Calculated properties

K<sub>2</sub>Cu<sub>2</sub>(SO<sub>4</sub>)<sub>3</sub> [P2<sub>1</sub>2<sub>1</sub>2<sub>1</sub>] was studied in HSE, where its theoretical minimum direct band gap equals 3.81 eV. NaMnPdO<sub>4</sub> [Imma] was studied in r2SCAN + spin-orbit coupling, where its orbital contribution to the Mn magnetic moment with spins oriented along the c axis equals -0.019 Bohr magnetons. In the lab, PtS (P42/mmc) shows a = 3.465, c = 6.104 Å (cooperite). PtS [P42/mmc] was studied in vdW-DF2, where its length of lattice vector a equals 3.623 Å and its lattice constant c equals 6.326 Å. Within r2SCAN+rVV10, SrCaSi (100) (Pnma) covered by YZn (111) (Pm-3m) is found to have a shortest nearest-neighbor distance across the interface of 2.55 Å and an interface dipole potential step ΔV of 2.13 eV. Within r2SCAN+rVV10, BiGa<sub>2</sub>Se<sub>4</sub> [P4/nnc] (temperature: 600 K) is found to have a frequency at 50% cumulative lattice thermal conductivity for 100 nm grains of 36 cm⁻¹ and a frequency at 90% cumulative lattice thermal conductivity for 100 nm grains of 146 cm⁻¹. Sc<sub>3</sub>Ge<sub>2</sub> [P4/mbm] was studied in r²SCAN, where its resistivity at 300 K with current parallel to a equals 50 micro-ohm cm and its ρ<sub>c</sub>(300 K) equals 150 micro-ohm cm. Within r²SCAN, Bi<sub>3</sub>InTa<sub>4</sub>O<sub>16</sub> [P1] is found to have a 24 component of the elastic stiffness tensor in Voigt notation of 0.5 GPa, a 25 component of the elastic stiffness tensor in Voigt notation of -11.1 GPa, a 26 component of the elastic stiffness tensor in Voigt notation of -2.5 GPa, a 34 component of the elastic stiffness tensor in Voigt notation of 0.6 GPa, a 35 component of the elastic stiffness tensor in Voigt notation of -9.0 GPa and a 36 component of the elastic stiffness tensor in Voigt notation of -3.6 GPa. Measurements on K2Ca(CO3)2 (R-3m) find a bulk modulus of 48.8 GPa (single crystal, 298 K, single-crystal synchrotron XRD in helium to 6 GPa). Within revPBE, buetschliite (K<sub>2</sub>Ca(CO<sub>3</sub>)<sub>2</sub>) is found to have a bulk modulus B<sub>0</sub> of 27 GPa. Ge<sub>3</sub>O<sub>4</sub> [P4<sub>2</sub>/mbc] was studied in r²SCAN, where its ab-plane effective electron mass equals 0.39 m0 and its m<sub>e</sub>* along c equals 0.40 m0. Mg2ClI3 [Pm] was studied in CAM-B3LYP, where its theoretical bandgap energy equals 7.16 eV. Within r2SCAN + spin-orbit coupling, holes in the valence band of Ga<sub>2</sub>GeSe [I-42d] (remark: The undoped crystal's own electrons and holes change the coefficient by 10 μV/K or more up to 10¹⁸ per cm³ at 900 K, and the second set's often at heavier doping and lower temperature too. Those values hang on the gap, and on giving electrons and holes the same relaxation time. r2SCAN usually makes a gap too narrow. HSE06 gives these bands a gap of 1.14 eV) is found to have a thermoelectric power at 900 K and a carrier density of 1e+18 cm⁻³ of 459 μV K⁻¹, a thermoelectric power at 900 K and a carrier density of 1e+19 cm⁻³ of 504 μV K⁻¹, a thermoelectric power at 900 K and a carrier density of 1e+20 cm⁻³ of 313 μV K⁻¹ and a thermoelectric power at 900 K and a carrier density of 1e+21 cm⁻³ of 140 μV K⁻¹. Rb<sub>2</sub>CdBr<sub>4</sub> [P2<sub>1</sub>/m] was studied in r2SCAN+rVV10, where its Bader volume averaged over Rb sites equals 29.3 Å3, its Bader volume averaged over Cd sites equals 20.6 Å3 and its Bader volume averaged over Br sites equals 43.6 Å3. Within r2SCAN with HSE06 band edges, C<sub>N</sub> in cubic tricopper nitride is found to have a number of unpaired spins in charge state 0 of 1 and a number of unpaired spins in charge state -1 of 0.00. Within MACE-MPA-0 (machine-learned potential), Ni3In [Pm-3m] (remark: without LO-TO splitting) is found to have a highest phonon wavenumber at q = 0 (without LO–TO splitting) of 231 cm⁻¹. Within r²SCAN, BaPt<sub>2</sub>Al<sub>9</sub> [I4<sub>1</sub>/amd] is found to have an energy width ΔE of the hyperbolic window of 0.00 eV and a mean imaginary dielectric constant ε₂ due to interband transitions at wavelengths of 800 to 2500 nm of 54. Kr (krypton) [Fm-3m] was studied in r2SCAN+D3(BJ), where its mean atomic volume equals 45.5 Å3/atom. Ba2Pt3Ga5 [Ibam] was studied in r²SCAN, where its energy width ΔE of the hyperbolic window equals 0.00 eV and its mean imaginary dielectric constant ε₂ due to interband transitions at wavelengths of 800 to 2500 nm equals 40. Within HSE06 + spin-orbit coupling, Zn<sub>0.4375</sub>Cd<sub>0.3125</sub>Mg<sub>0.25</sub>S<sub>0.125</sub>Te<sub>0.875</sub>/AlSb (substrate: GaSb(110)) (remark: this method failed a lab check: barrier for electrons) is found to have a conduction band offset E<sub>c</sub>(AlSb) − E<sub>c</sub>(Zn<sub>0.4375</sub>Cd<sub>0.3125</sub>Mg<sub>0.25</sub>S<sub>0.125</sub>Te<sub>0.875</sub>) of 0.253 eV. GeBi<sub>2</sub>Se<sub>4</sub> [R-3m] (under 1 GPa pressure) was studied in LDA (VWN), where its theoretical bandgap energy equals 0.26 eV. X2-yttrium oxyorthosilicate [C2/c] was studied in r²SCAN, where its root-mean-square displacement of Y along one axis at 0 K equals 0.036 Å, its root-mean-square displacement of Si along one axis at 0 K equals 0.040 Å and its root-mean-square displacement of O along one axis at 0 K equals 0.057 Å. FeNi<sub>6</sub>Al [P4/mmm] was studied in PBEsol+DMFT, where its largest long-lived d-shell local moment in the paramagnetic state equals 2.481 Bohr magnetons and its maximum equal-time d-shell moment equals 2.727 Bohr magnetons. CaLa4Ga5 [P4/mmm] was studied in r²SCAN, where its Bader partial charge averaged over Ca sites equals 1.31 e, its Bader partial charge averaged over La sites equals 1.20 e and its Bader partial charge averaged over Ga sites equals -1.23 e. Within r²SCAN, Fe<sub>6</sub>IrPt [P4/mmm] is found to have a mean atomic volume of 12.9 Å3/atom. Within r²SCAN, BaAu3Al [Immm] is found to have an electric field gradient V<sub>zz</sub> at Ba of 5.40 ×10²¹ V/m², a Ba-site field-gradient asymmetry parameter of 0.08, a magnitude of e²qQ/h at the Ba site of 30.8 MHz, a position of the highest-frequency peak in the barium NQR spectrum of 15.4 MHz, an electric field gradient V<sub>zz</sub> at Al of 1.30 ×10²¹ V/m² and an Al-site field-gradient asymmetry parameter of 0.13.